First-principles data

In experiments on HgTe (F-43m), the volume is 33.50 Å³/atom (diffraction). With r²SCAN+rVV10, we obtain for mercury(II) telluride [Pnma] a V/N of 32.4 A^3/atom.

When LaFeGe3 (I4mm) is measured, the volume is 19.01 Å³/atom (295 K, diffraction). With DFT (r2SCAN), we obtain for the lanthanum iron germanide LaFeGe₃ [I4mm] a V/N of 19.2 A^3/atom.

Calculations on a sheet of ThTe2I2 [C2/m] (2 layers) with rVV10 yield a cleavage energy of 0.31 J m-2.

Calculations on MnHPO4·H2O [Ama2] with r²SCAN+U+rVV10 yield a net spin moment of 0.00 Bohr magnetons per atom.

Calculations on the Ba-In-Bi compound BaInBi₂ [Imm2] with DFT-PBE yield a calculated bandgap of 0.00 eV.

When SnO (P4/nmm) is measured, the smallest direct gap is 2.27 eV. Calculations on tin(II) oxide [Pmc2₁] with optB86b-vdW yield a calculated minimum direct band gap of 1.51 eV.

When TlSbP2Se6 (P21) is measured, the band gap is 1.68 eV (powder, diffuse reflectance). Calculations on TlSbP2Se6 [P-31c] with hybrid DFT (HSE06) yield a calculated bandgap of 1.59 eV.

Calculations on FeOCl-type titanium nitride iodide with r²SCAN+D4 yield a mass density of 4.96 g cm⁻³.

With DFT (r2SCAN), we obtain for the calcium platinum antimonide CaPtSb [Pnma] a solar absorptance of a flat surface of 53 %, a plasmonic quality factor −ε1/ε2 at 633 nm of 0.00, a reflectivity at 633 nm of 35 %, a luminous transmittance in daylight (10 nm film) of 38 %, a polarised reflectance contrast ΔR at 633 nm of 11 points and a median-to-maximum ratio of the plasma frequencies along the three principal axes of 0.77.

With anisotropic Eliashberg theory in r²SCAN, we obtain for Ca1 H1 Si1 [R3̄m] a superconducting transition temperature from anisotropic Eliashberg theory with the r2SCAN functional of 0.0 K.

Calculations on fcc copper with SCAN yield an average DOS within approximately ±0.2 eV of the Fermi level of 0.285 states/eV per atom and a mean Fermi speed of 11.43 10⁵ m/s.

Calculations on O4 Sb2 Sr1 [C2/c] with r²SCAN+rVV10 yield a V/N of 15.4 A^3/atom.

With r²SCAN+rVV10, we obtain for indium telluride chloride [Pnnm] an E_form of -0.88 eV per atom.

With r²SCAN+rVV10, we obtain for Cl1 Eu1 I1 [P4/nmm] a mass density of 5.77 g cm⁻³, an energy above the lowest-energy combination of other phases of -31 meV per atom and an atomization energy per atom of 4.10 eV per atom.

With at 0 K, r²SCAN, we obtain for As2 Li1 O7 P1 [P2₁] a largest component of the clamped Pockels tensor of 11.90 pm/V, a maximum clamped electro-optic figure of merit n³r of 58.5 pm/V and a maximum clamped n³r/ε (ε along the applied field) of 7.00 pm/V.

Experimentally, AlN (P63mc) has a band gap of 6.2 eV (adamantine, 300 K). Calculations on wurtzite aluminium nitride [P6₃mc] with GW (G0W0 from PBE) yield a calculated direct gap Eg,dir of 5.794 eV.

With hybrid DFT (HSE06), we obtain for Ra2MgUO6 [Fm-3m] a calculated bandgap of 3.93 eV.

With MACE-MPA-0 (machine-learned potential), we obtain for Ge1 O12 Si4 Sn1 [C2] (remark: doubtful: the cell and its end members may not have kept one structure) an enthalpy of mixing ΔH_mix from the C2 end members GeSi₂O₆ and SnSi₂O₆ of 1.592 meV per atom.

Calculations on the cerium nickel boride CeNi₂B₂ [I4/mmm] with DFT (r2SCAN) yield a maximum local magnetic moment of 0.70 Bohr magnetons, a saturation magnetic polarisation Js of 0.19 T, an absolute DOS spin polarization at EF of 1 % and a lowest energy among non-FM spin configurations, referenced to FM of 21 meV per magnetic atom.

Calculations on the barium mercury oxide BaHgO₂ [R3̄m] (-1% biaxial strain in the (0001) plane) with PBE0@PBE yield a calculated bandgap of 4.64 eV.

With DFT (r2SCAN), we obtain for NaBiO2 [C2/c] a high-frequency relative permittivity of 4.76, a wavenumber of the lowest optical phonon at the Γ point of 75 cm-1, a frequency of the highest optical mode at the Γ point (LO–TO splitting included) of 590 cm-1 and a mean polar phonon frequency of 165 cm-1.

Calculations on Cs2PbI2Br2 [I4/mmm] with r²SCAN+rVV10 yield a mass density of 4.52 g cm⁻³, an energy above the lowest-energy combination of other phases of 14 meV per atom and an atomization energy per atom of 3.00 eV per atom.

With PBE, we obtain for Pd₃Ag/Ir(111) under +2% strain at 180 °C a lowest ΔE for place exchange with the second layer of 1.11 eV, an energy of adsorption of CO on the surface of -1.52 eV, an adsorbate–substrate stretch frequency of on-top CO of 437 cm-1 and a C–O stretch frequency of on-top CO of 2049 cm-1.

Calculations on LuBi2O4Br [P4/mmm] with r²SCANh yield a calculated minimum direct band gap of 2.88 eV, a mass density of 9.00 g cm⁻³ and an energy above the lowest-energy combination of other phases of -67 meV per atom.

Calculations on the yttrium iron carbide Y₂FeC₄ [Ibam] with DFT (r2SCAN) yield a mass density of 5.19 g cm⁻³, an energy above the lowest-energy combination of other phases of 6 meV per atom, an atomization energy per atom of 6.54 eV per atom and a DOS at EF of 0.07 per eV per atom.

When PbO2 (P42/mnm) is measured, the volume is 13.88 Å³/atom (diffraction). With DFT-PBE, we obtain for β-plumbic oxide a V/N of 14.8 A^3/atom.

With DFT (r2SCAN), we obtain for Al1 I1 O3 Ti1 [R3̄] a calculated minimum direct band gap of 2.94 eV.

Calculations on F4 Li5 O2 V1 [P3̄m1] with r²SCAN+U (remark: the magnetic order is undecided) yield a maximum local magnetic moment of 1.45 Bohr magnetons and a saturation magnetic polarisation Js of 0.00 T.

Calculations on the Ca-Cu-Bi compound Ca₅CuBi₃ [P6₃/mcm] with r²SCAN+rVV10 yield a V/N of 28.9 A^3/atom.

Calculations on C1 N1 V1 W1 [R3m] with DFT-PBE yield an average DOS within approximately ±0.2 eV of the Fermi level of 0.440 states/eV per atom and a mean Fermi speed of 4.536 10⁵ m/s.

As measured, Ag2O (Pn-3m) has a highest zone-centre phonon of 540 cm⁻¹ (powder, 300 K, far-infrared absorption). Calculations on hexagonal disilver oxide [P3̄m1] with DFT (r2SCAN) (remark: without LO-TO splitting) yield a highest phonon wavenumber at q = 0 (without LO–TO splitting) of 327 cm-1.

Calculations on HgZnSiTe4 [I-4] with HSE06 with spin-orbit coupling yield a calculated bandgap of 1.12 eV.